ordered TaNiGe₀.₁₂₅Si₀.₈₇₅ (Pm, no. 6) by DFT-r2SCAN -> volume 13.4 Å³ per atom
Ge₂SiN₄ (Pm, no. 6) by DFT-PBEsol -> volume 11.9 Å³ per atom
magnesium sulfide (Cmmm, no. 65) by r²SCAN+rVV10 -> volume 18.6 Å³ per atom [experimental value: MgS (Fm-3m): volume = 17.61 Å³/atom (diffraction)]
Eu₂PO₃N (P2₁/m, no. 11) by r²SCAN+rVV10 -> volume 13.8 Å³ per atom
rocksalt strontium sulfide (Fm3̄m, no. 225) by DFT-PBEsol -> volume 26.7 Å³ per atom [experimental value: volume = 27.14 Å³/atom (diffraction)]
Sr3PbO4 (R3m) by DFT-r2SCAN -> volume 17.5 Å³ per atom
cesium lithium tungstate (P6₃, no. 173) by DFT-r2SCAN -> volume 20.2 Å³ per atom
calcium cyanamide (R3̄m, no. 166) by PET-OMat-S (machine-learned potential) -> volume 14.9 Å³ per atom [experimental value: volume = 14.54 Å³/atom (diffraction)]
TiTaRuAl (P4mm, no. 99) by DFT-PBEsol -> volume 15.6 Å³ per atom
RbSrBi (P4/nmm, no. 129) by DFT-r2SCAN -> volume 49.0 Å³ per atom
cubic strontium fluoride by PBE+D3(BJ) -> volume 16.3 Å³ per atom [experimental value: volume = 16.26 Å³/atom (diffraction)]
BeMnSiO₄ (Pc, no. 7) by DFT-PBE -> volume 11.1 Å³ per atom
B1 niobium carbide by DFT-r2SCAN -> volume 11.2 Å³ per atom [experimental value: volume = 11.16 Å³/atom (diffraction)]
TlInCl₆ (C2/m, no. 12) by r²SCAN+rVV10 -> volume 26.4 Å³ per atom
CuRhTeSe₃ (P1̄, no. 2) by DFT-r2SCAN -> volume 20.2 Å³ per atom
fluorite CdF2 (Fm-3m), -3.6% biaxial strain in the (001) plane by PBEsol+D3(BJ) -> volume 12.2 Å³ per atom [experimental value: unstrained CdF2 (Fm-3m): volume = 13.03 Å³/atom (diffraction)]
MnCl2 (P-3m1) by r²SCAN+U -> volume 22.6 Å³ per atom
NaBiO₂ (C2/c, no. 15), no spin by DFT-PBE -> volume 16.1 Å³ per atom [experimental value: NaBiO2 (C2/c): volume = 15.60 Å³/atom (diffraction)]
alpha-magnesium antimonide, at 3 GPa by revTPSS -> volume 24.6 Å³ per atom [experimental value: Mg3Sb2 (P-3m1) at ambient pressure: volume = 26.18 Å³/atom (diffraction)]
RuPtAgTa (F4̄3m, no. 216) by DFT-r2SCAN -> volume 15.7 Å³ per atom
rocksalt tantalum carbide (Fm3̄m, no. 225), at 6 GPa by PET-OMAD-S (machine-learned potential) -> volume 10.7 Å³ per atom [experimental value: TaC (Fm-3m) at ambient pressure: volume = 11.04 Å³/atom (diffraction)]
LaRe₆Ge₂ (P4/mmm, no. 123) by DFT-r2SCAN -> volume 17.0 Å³ per atom
WRu₂Al (Fm3̄m, no. 225) by DFT-PBE -> volume 14.5 Å³ per atom
LaAuGe (P6₃mc, no. 186), at 1 GPa by DFT-PBEsol -> volume 22.7 Å³ per atom [experimental value: LaAuGe (P63mc) at ambient pressure: volume = 23.45 Å³/atom (diffraction)]